DFT results

Cs3GeF7 in P4/mbm, tetragonal was studied in r²SCAN, where its ε∞ equals 2.20, its ε_ion equals 5.84, its n equals 1.48, its optical birefringence equals 0.007, its R (below Eg) equals 0.038 and its optical polarizability equals 14.9 Å³ per formula unit.

Ca2FeN2 in C2/m, monoclinic was studied in HSE06, where its ε∞ equals 6.40, its n equals 2.53, its optical birefringence equals 0.265, its R (below Eg) equals 0.188 and its optical polarizability equals 12.0 Å³ per formula unit.

Within r2SCAN+U and HSE06, BaCo2(PO4)2 in P-3 is found to have an ε∞ of 2.60, an ε_ion of 6.15, a n of 1.61, an optical birefringence of 0.004, a R (below Eg) of 0.055 and an optical polarizability of 16.6 Å³ per formula unit.

AgCu2VSe4 in P-42m, tetragonal was studied in r²SCAN, where its ε∞ equals 7.12, its ε_ion equals 0.50, its n equals 2.67, its optical birefringence equals 0.142, its R (below Eg) equals 0.207 and its optical polarizability equals 30.7 Å³ per formula unit.

Ca2VO4 in Pbam, orthorhombic was studied in HSE06, where its ε∞ equals 4.16, its n equals 2.04, its optical birefringence equals 0.165, its R (below Eg) equals 0.117 and its optical polarizability equals 10.2 Å³ per formula unit.

Within r²SCAN, BeGeN2 in Pna21, orthorhombic is found to have an ε∞ of 4.93, an ε_ion of 4.22, a n of 2.22, an optical birefringence of 0.051, a R (below Eg) of 0.143 and an optical polarizability of 4.97 Å³ per formula unit.

Within r2SCAN+U and HSE06, FeTi2O2(PO4)2 in P21/c, monoclinic is found to have an ε∞ of 3.69, an ε_ion of 7.97, a n of 1.92, an optical birefringence of 0.142, a R (below Eg) of 0.099 and an optical polarizability of 19.8 Å³ per formula unit.

Within r2SCAN and HSE06, MnCr2Se4 in Fd-3m is found to have an ε∞ of 8.77, an ε_ion of 2.00, a n of 2.96, an optical birefringence of 0.000, a R (below Eg) of 0.245 and an optical polarizability of 26.1 Å³ per formula unit.

Within HSE06, CaMn2O4 marokite is found to have an ε∞ of 4.81, a n of 2.19, an optical birefringence of 0.120, a R (below Eg) of 0.140 and an optical polarizability of 10.2 Å³ per formula unit. In the lab, it shows a refractive index of 2.42 (marokite, single crystal, at 589 nm, middle principal value, approximate value).

Within HSE06, Ba3SnTa2O9 in P-3m1, trigonal is found to have an ε∞ of 4.76, a n of 2.18, an optical birefringence of 0.071, a R (below Eg) of 0.138 and an optical polarizability of 30.7 Å³ per formula unit.

Within HSE06, K2PuCl6 in P-1, triclinic is found to have an ε∞ of 2.80, a n of 1.67, an optical birefringence of 0.031, a R (below Eg) of 0.063 and an optical polarizability of 23.5 Å³ per formula unit.

Within HSE06, Co2ScSnO6 in R3, rhombohedral is found to have an ε∞ of 4.73, a n of 2.17, an optical birefringence of 0.063, a R (below Eg) of 0.137 and an optical polarizability of 14.2 Å³ per formula unit.

Within PBEsol+U, on the structure from r2SCAN+rVV10, Ba2FeSbS5 in Pnma, orthorhombic is found to have an ε∞ of 7.33.

NaYNiWO6 in P21, monoclinic was studied in HSE06, where its ε∞ equals 4.28, its n equals 2.07, its optical birefringence equals 0.059, its R (below Eg) equals 0.121 and its optical polarizability equals 14.1 Å³ per formula unit.

Within HSE06, BaYbSi4N7 in P63mc, hexagonal is found to have an ε∞ of 4.73, a n of 2.18, an optical birefringence of 0.001, a R (below Eg) of 0.137 and an optical polarizability of 20.4 Å³ per formula unit.

C10H8MnN6O4S2 in P-1, triclinic was studied in r2SCAN+rVV10 and HSE06, where its ε∞ equals 3.53, its ε_ion equals 1.63, its n equals 1.88, its optical birefringence equals 0.407, its R (below Eg) equals 0.093 and its optical polarizability equals 37.9 Å³ per formula unit.

SrCaGeS4 in P21/m, monoclinic was studied in r²SCAN (remark: has imaginary modes), where its ε∞ equals 4.67, its n equals 2.16, its optical birefringence equals 0.020, its R (below Eg) equals 0.135, its optical polarizability equals 22.3 Å³ per formula unit and its maximum polar-mode LO frequency ωLO equals 458 1/cm.

Within HSE06, K3Nb(O2)4 in I-42m, tetragonal is found to have an ε∞ of 2.57, a n of 1.60, an optical birefringence of 0.010, a R (below Eg) of 0.054 and an optical polarizability of 14.8 Å³ per formula unit.

Mn4SiO4(TeO3)Cl2 in P21/m, monoclinic was studied in r2SCAN+U+rVV10 and HSE06, where its ε∞ equals 3.58, its ε_ion equals 8.34, its n equals 1.89, its optical birefringence equals 0.092, its R (below Eg) equals 0.095 and its optical polarizability equals 24.3 Å³ per formula unit.

AlTaO4 in Pnc2, orthorhombic was studied in r²SCAN, where its ε∞ equals 4.32, its ε_ion equals 16.1, its n equals 2.08, its optical birefringence equals 0.092, its R (below Eg) equals 0.123 and its optical polarizability equals 7.60 Å³ per formula unit.

B1 NaBr was studied in r2SCAN and r2SCAN+rVV10, where its ε∞ equals 2.75, its ε_ion equals 2.94, its n equals 1.66, its optical birefringence equals 0.000, its R (below Eg) equals 0.061 and its optical polarizability equals 4.50 Å³ per formula unit. When it is measured, the electronic permittivity is 2.62 (NaCl type) and the refractive index is 1.641 (at 589 nm, 298 K).

beta-SnB4O7 was studied in HSE06, where its ε∞ equals 3.65, its n equals 1.91, its optical birefringence equals 0.021, its R (below Eg) equals 0.098 and its optical polarizability equals 11.5 Å³ per formula unit.

Ba3In4O9 in R32 was studied in HSE06, where its ε∞ equals 4.06, its n equals 2.01, its optical birefringence equals 0.042, its R (below Eg) equals 0.113 and its optical polarizability equals 29.7 Å³ per formula unit.

Within r2SCAN and r2SCAN+rVV10, SnS2 in R-3m, rhombohedral is found to have an ε∞ of 6.58, an ε_ion of 6.33, a n of 2.57, an optical birefringence of 0.495, a R (below Eg) of 0.193 and an optical polarizability of 10.8 Å³ per formula unit. In experiments on SnS2 (CdI2 type, P-3m1), the size of the birefringence is 0.69 (single crystal, at 690 nm). In experiments on SnS2 (P-3m1), the electronic permittivity is 5.7 (along c, infrared reflectivity) and the refractive index is 2.85 (at 589 nm, middle principal value).

Ni2CrO2(BO3) ludwigite was studied in HSE06, where its ε∞ equals 4.18, its n equals 2.04, its optical birefringence equals 0.058, its R (below Eg) equals 0.118 and its optical polarizability equals 10.3 Å³ per formula unit.

Ba8Sb4OF2 in I4/mmm was studied in HSE06, where its ε∞ equals 7.14, its n equals 2.67, its optical birefringence equals 0.115, its R (below Eg) equals 0.207 and its optical polarizability equals 81.8 Å³ per formula unit.

Rb2(H3PO4)(SeO4) in Pc, monoclinic was studied in HSE06, where its ε∞ equals 2.26, its n equals 1.50, its optical birefringence equals 0.046, its R (below Eg) equals 0.040 and its optical polarizability equals 15.4 Å³ per formula unit.

Within r²SCAN, Y2Ti2O7 in Cmc21 is found to have an ε∞ of 4.81, an ε_ion of 30.3, a n of 2.19, an optical birefringence of 0.040, a R (below Eg) of 0.140 and an optical polarizability of 17.3 Å³ per formula unit. When Y2Ti2O7 (Fd-3m) is measured, the refractive index is 2.34 (quoted bulk value).

Sr3MnSnO7 in I4mm, tetragonal was studied in HSE06, where its ε∞ equals 4.69, its n equals 2.17, its optical birefringence equals 0.146, its R (below Eg) equals 0.136 and its optical polarizability equals 20.9 Å³ per formula unit.

Within HSE06, AlIrF6 in R-3, rhombohedral is found to have an ε∞ of 2.46, a n of 1.57, an optical birefringence of 0.014, a R (below Eg) of 0.049 and an optical polarizability of 7.06 Å³ per formula unit.

RhF4 in Fdd2, orthorhombic was studied in HSE06, where its ε∞ equals 3.05, its n equals 1.75, its optical birefringence equals 0.157, its R (below Eg) equals 0.074 and its optical polarizability equals 6.09 Å³ per formula unit.

Within HSE06, SrGe2O5 in P-1, triclinic is found to have an ε∞ of 3.44, a n of 1.86, an optical birefringence of 0.051, a R (below Eg) of 0.090 and an optical polarizability of 10.3 Å³ per formula unit.